According to HISS, C14 Cr2Ti in P63/mmc ((0001) biaxial strain, ε = -1%) has a calculated electronic band gap of 0.00 eV.

At the r2SCAN level, chalcopyrite MgSiP2 shows a calculated electronic band gap of 1.62 eV. As measured, it has a band gap of 2.34 eV (chalcopyrite, UV-vis-NIR transmittance).

According to vdW-DF-cx, Cu4PtPd3 in P4/mmm (P4/mmm ordering, 33% unlike pairs) has a calculated electronic band gap of 0.00 eV.

At the r²SCAN+D3(BJ) level, AgSrI2Br in C2 (using the BaAgI2Br cell parameters) shows a calculated electronic band gap of 3.06 eV.

According to MS2, InGa2Al3N6 in P3m1 has a calculated electronic band gap of 1.26 eV.

According to r2SCAN, Co2UN2 in Cmcm has a calculated electronic band gap of 0.00 eV.

At the r2SCAN level, orthorhombic perovskite RuCaO3 shows a calculated electronic band gap of 0.00 eV. In the lab, it shows a band gap of 0 eV (a metal, no gap).

At the HSE06 level, Na4Ba2SrAs4 in Immm shows a calculated electronic band gap of 0.71 eV.